Calculations on fluorine incorporated on the oxygen sublattice in Ca₄LaO(BO₃)₃ [Cm] (site 2a at 0.17 0 0.08) with r2SCAN with HSE06 band edges yield a ZPL for capture of a valence-band hole (initial charge state 0) of 5.14 eV, a structural relaxation energy after a defect of charge 0 captures a hole of 1.33 eV, a mean phonon energy of the q → q + 1 hole-capture transition with q = 0 of 60 meV, a classical barrier height E_b for nonradiative h⁺ capture at q = 0 of 2.73 eV, a PL peak position for radiative hole capture by the 0 charge state of 3.81 eV and a 300 K emission peak width (FWHM) for capture of a VBM hole by the 0 charge state of 0.73 eV.

With r2SCAN meta-GGA, we obtain for SnTaO₃ [C2] a R(450 nm) of 37 %, a R(550 nm) of 33 %, a R(633 nm) of 28 % and a R(650 nm) of 27 %.

Calculations on M-Nb₂O₅ (+2% uniaxial strain along [110]) with CHGNet 0.3.0 (machine-learned potential) yield a V/N of 15.0 Å³/atom. In the lab, unstrained Nb2O5 (I4/mmm) shows a volume of 14.29 Å³/atom (diffraction).

Calculations on Hg₄ZnS₂Te₃ [R3m] (on the lattice of Cd4ZnS2Te3) with DFT (PBEsol) (remark: without LO-TO splitting) yield a highest-frequency Γ mode without LO–TO splitting of 269 cm^-1.

Calculations on BiSc₆O₁₂ [R3̄] with r2SCAN meta-GGA yield an average phonon wavenumber of 337 cm^-1, a first-moment Debye temperature of 647 K, a max. phononic bandgap width of 10 cm^-1, a vibrational energy at 0 K of 62.7 meV/atom and a c_V(298 K) of 0.557 kJ/(kg K).

Calculations on LaSAt [R-3m] with r2SCAN+rVV10 yield an average net Bader charge per La atom of 1.89 e, an average net Bader charge per S atom of -1.26 e and an average net Bader charge per At atom of -0.63 e.

With r2SCAN meta-GGA, we obtain for Rh₂CuIn [P4/mmm] an Im ε_inter at ħω = 0.5 eV of 51, an Im ε_inter at ħω = 0.75 eV of 36, an Im ε_inter at ħω = 1 eV of 24, an Im ε_inter at ħω = 1.25 eV of 21, an Im ε_inter at ħω = 1.5 eV of 18 and an Im ε_inter at ħω = 2 eV of 20.

With HSE06 with spin–orbit coupling, we obtain for electron transport in Y₄Te₂SeS₄ [C2/m] an absolute Seebeck coefficient S(T = 900 K) at doping level N = 1e+18 cm⁻³ of -725 μV/K, an absolute Seebeck coefficient S(T = 900 K) at doping level N = 1e+19 cm⁻³ of -527 μV/K, an absolute Seebeck coefficient S(T = 900 K) at doping level N = 1e+20 cm⁻³ of -329 μV/K and an absolute Seebeck coefficient S(T = 900 K) at doping level N = 1e+21 cm⁻³ of -129 μV/K.

With r2SCAN+U shifted to the HSE06 gap, we obtain for Ac₂ScCrO₆ [P2₁/c] a photon energy hν at the 1 per micron onset of direct absorption of 5.21 eV, a theoretical E_onset − E_g of 0.41 eV, a photon energy hν at the 10 per micron onset of direct absorption of 5.66 eV, a linear absorption coefficient (direct transitions, 589 nm) of 0.00 per μm and an ideal solar cell efficiency for a 0.5 μm thick absorber with direct absorption only of 0.0 %.

Calculations on Li₂Si₂O₅ [Pbcn] with r2SCAN meta-GGA yield a ΔE_f of -2.83 eV atom⁻¹. In experiments on Li2Si2O5 (phase not stated), the formation enthalpy is -586.8 kcal/mol (single crystal, 298 K).

Calculations on Ca₃AgAu₂ [P4/mmm] with r2SCAN meta-GGA yield an unscreened Drude ħω_p of 6.22 eV, a lowest of the three principal unscreened plasma energies of 6.14 eV, a lowest plasmon frequency of 10.62 eV, a negative of the ratio of the real to the imaginary part of the permittivity at 633 nm of 0.61, an α_s (opaque sample) of 30 % and a luminous transmittance of a 10 nm thick film of 48 %.

With r2SCAN+U, we obtain for Sr₂Mn₃O₈ [C2/m] a nearest-neighbour bond length d(Mn–O) of 1.87 angstrom and a nearest-neighbour bond length d(Sr–O) of 2.38 angstrom.

Calculations on C₁₂H₁₄N₄O₆Zn [P1̄] with r2SCAN+rVV10 shifted to the HSE06 gap yield a refractive index at 589 nm for light polarized at 51° to a of 1.49, a n at 589 nm along the indicatrix axis 12° from the crystallographic c axis of 1.81 and a n (λ = 589 nm, E at 38° to b) of 1.92.

With HSE06 with spin–orbit coupling, we obtain for valence-band holes in La₃(TeO₆)(BO₃) [P6₃] (remark: The holes are so heavy that they may hop rather than move in bands, which the calculation assumes) a maximum PF/τ at 300 K of 3.8 ×10¹⁰ W/(m K² s), a maximum PF/τ at 600 K of 6.0 ×10¹⁰ W/(m K² s) and a maximum PF/τ at 900 K of 6.5 ×10¹⁰ W/(m K² s).

With MS1, we obtain for Ta₄TeS₇ [R3m] a D(E) averaged from about 0.4 eV below to about 0.4 eV above E_F of 0.566 states/eV per atom.

With r2SCAN meta-GGA, we obtain for CaAuP [P63/mmc] a shear modulus of elasticity of 39.3 GPa, an E-modulus of 101 GPa, a ν of 0.28, a density ρ of 7.13 g/cm³, a bulk modulus (K) of 71.9 GPa and a universal anisotropy index (5G_V/G_R + K_V/K_R − 6) of 0.57.